Simulation summary

NaHClBr (#8) | HISS+SOC | calculated lowest direct bandgap 6.275 eV
Mg₂Cu₄SiGeS₆Se₂ (#8), at 20 GPa | HSE06 | calculated lowest direct bandgap 1.911 eV | hole eff. mass (directional harmonic avg.) 0.552 mₑ
ordered In₀.₂Al₀.₈P (#160), (0001) in-plane biaxial strain of +0.5% | HSE06 | calculated lowest direct bandgap 2.789 eV
RbKO (#131) | evGW0@PBEsol | calculated lowest direct bandgap 3.102 eV
YTaN₂O (#14) | HLE17 | calculated lowest direct bandgap 2.096 eV; vs observed: YTaN2O (alloy, Pnma): band gap 2.1 eV (diffuse reflectance)
PbAs₂Te₄ (#166), using the GeAs₂Te₄ cell parameters | LDA (VWN) | calculated lowest direct bandgap 0.419 eV
TlAlMo₂O₈ (#164) | HSE12s | calculated lowest direct bandgap 5.337 eV
MgCdZn₂S₄ (#121), +1.5% strain applied along the [110] axis | r2SCAN | calculated lowest direct bandgap 2.573 eV
LuNbO₄ (#13), using the BiNbO₄ cell parameters | r2SCAN | calculated lowest direct bandgap 4.065 eV
ScAuS₂ (#156) | HISS+SOC | calculated lowest direct bandgap 2.799 eV
SrSn₂Se₃ (#71), -2.4% strain applied along the [010] axis | HSE03 | calculated lowest direct bandgap 0.878 eV
NaCl-type SrO | DD-PBE0 | calculated lowest direct bandgap 5.677 eV; vs observed: smallest direct gap 5.79 eV (NaCl structure, 2 K, at X)
Li₃YSc₂S₃Te₃ (#157), (101̄0) in-plane biaxial strain of -0.8% | r2SCAN | calculated lowest direct bandgap 1.820 eV
SnTeS₄ (#31), sheet, 2-layer-thick film | TPSS | calculated lowest direct bandgap 1.171 eV
ordered PtSe₀.₁₂₅S₀.₈₇₅ (#1), uniaxial strain ∥ [010]: +1.6%, transverse dimensions constant | HSE06 | calculated lowest direct bandgap 1.257 eV | energy difference ΔE with respect to the unstrained lattice 3.038 meV per atom | uniaxial normal stress (compression negative) 3.582 GPa
LaFClI (#160), (0001) in-plane biaxial strain of +0.75% | rSCAN | calculated lowest direct bandgap 3.413 eV
BaAsO₃ (#160) | PBEsol (remark: doubtful: two programs disagree under PBEsol) | calculated lowest direct bandgap 1.585 eV
CaSiO₂S (#99) | mTASK | calculated lowest direct bandgap 3.402 eV
CaCd2O3 (P-3m1) | optPBE-vdW | calculated lowest direct bandgap 0.925 eV
BeMnSe2 (I-42d) | TASK | calculated lowest direct bandgap 3.657 eV
YCuS₂ (#62), (1 0 0) surface, 6.6 Å thin film | HSE06 | calculated lowest direct bandgap 3.149 eV
ZrPt₂S₂Se₄ (#8) | TASK | calculated lowest direct bandgap 1.262 eV
Cs2K2Mg4SbAs3 (I4mm) | GW (G₀W₀@r²SCAN) | calculated lowest direct bandgap 2.000 eV
Ag₃As₁₁ (#8) | GLLB-SC | calculated lowest direct bandgap 1.113 eV
Pb₃ZnSe₄ (#121), using the Hg₃ZnSe₄ cell parameters | HSE06 | calculated lowest direct bandgap 0.348 eV
orthorhombic SrZrO₃ (#62), (001) in-plane biaxial strain of -1% | HISS | calculated lowest direct bandgap 6.208 eV
Zn₂ScAl₃O₈ (#166), using the Zn₂ScGa₃O₈ cell parameters | DSH | calculated lowest direct bandgap 6.491 eV
Al₂S₃ (#148) | PBEsol0 | calculated lowest direct bandgap 4.043 eV; vs observed: Al2S3 (α, P61): band gap 4.1 eV (300 K)
Al4SnSiTe2 (I-4), -1% biaxial strain in the (001) plane | HSE06 | calculated lowest direct bandgap 1.571 eV | energy difference ΔE with respect to the unstrained lattice 1.511 meV per atom | average in-plane stress (tensile positive) -0.867 GPa
AgPbAsS₃ (#14) | r2SCAN | calculated lowest direct bandgap 1.588 eV
TlGaAlP₃ (#156), using the InGaAlP₃ cell parameters | LDA | calculated lowest direct bandgap 0.435 eV
GaAlTeS (#156), -2.4% biaxial strain in (0001), no Poisson relaxation | r²SCAN+D3(BJ) | calculated lowest direct bandgap 1.337 eV